DFT results

PBEsol+DMFT predicts that the (100) surface of SrLaCo (Cmcm) (5.9 Å film) (remark: doubtful: a label or description may not fit the structure that was computed) has an electronic heat capacity coefficient γ of 17.058 mJ/(mol K²).
PBEsol+DMFT predicts that Co3AuSn2(10-10) (P-3m1) (slab thickness = 11.2 Å) has an electronic heat capacity coefficient γ of 43.026 mJ/(mol K²).
r²SCAN+U gives Sr2GdCu2RuO8 (P4/mbm) an energy above hull of 15 meV/atom, a states at Fermi level of 0.06 per eV per atom, an unenhanced Sommerfeld coefficient of 1.8 mJ/(mol K²) and a density of 6.71 g/cm³.
PBEsol+DMFT gives Ni3Sn-type Ni3In an electronic heat capacity coefficient γ of 28.444 mJ/(mol K²). In experiments on it, the Sommerfeld coefficient is 51.6 mJ/(mol K²) (with the phonons' share taken from Ni₃Sn, at a low temperature, from the heat capacity, on a sintered polycrystal).
r²SCAN gives amorphous Fe–W–Mn–B (45 at.% Fe, 14 at.% W, 12 at.% Mn and 29 at.% B) (remark: a learned potential made the glass) a vibrational entropy at 300 K of 2.90 k_B per atom and a zero-point energy of 52.9 meV/atom.
r²SCAN gives CaNbNi10 (Pmmm) an energy above hull of 89 meV/atom, a cohesive energy of 4.63 eV/atom, a states at Fermi level of 0.79 per eV per atom, an unenhanced Sommerfeld coefficient of 22.3 mJ/(mol K²) and a density of 7.86 g/cm³.
PBEsol+DMFT gives V2MoSe6 (P-1) an electronic heat capacity coefficient γ of 15.678 mJ/(mol K²).
r²SCAN predicts that ScTi2SnN (P4/mmm) has an energy above hull of 103 meV/atom, a cohesive energy of 5.35 eV/atom, a states at Fermi level of 0.77 per eV per atom, an unenhanced Sommerfeld coefficient of 9.05 mJ/(mol K²), a density of 5.77 g/cm³ and a formation energy with spin-orbit coupling of -1.066 eV/atom.
r²SCAN gives Ni13Rh2 (P-1) an energy above hull of 7 meV/atom, a cohesive energy of 4.75 eV/atom, a states at Fermi level of 1.01 per eV per atom, an unenhanced Sommerfeld coefficient of 35.7 mJ/(mol K²) and a density of 9.69 g/cm³.
r²SCAN+rVV10 gives RbI2Br4 (Fddd) an energy above hull of 100 meV/atom, a cohesive energy of 1.93 eV/atom, a states at Fermi level of 0.48 per eV per atom, an unenhanced Sommerfeld coefficient of 7.84 mJ/(mol K²), a density of 3.85 g/cm³ and a formation energy with spin-orbit coupling of -0.558 eV/atom.
r²SCAN+rVV10 predicts that GaPaTe (I4/mmm) has an energy above hull of 42 meV/atom, a cohesive energy of 4.83 eV/atom, a states at Fermi level of 0.76 per eV per atom, an unenhanced Sommerfeld coefficient of 5.37 mJ/(mol K²), a density of 9.59 g/cm³ and a formation energy with spin-orbit coupling of -0.722 eV/atom.
r²SCAN predicts that BaCrCdH6 (P-6m2) has an energy above hull of 85 meV/atom, a cohesive energy of 2.50 eV/atom, a states at Fermi level of 0.15 per eV per atom, an unenhanced Sommerfeld coefficient of 3.15 mJ/(mol K²) and a density of 4.74 g/cm³.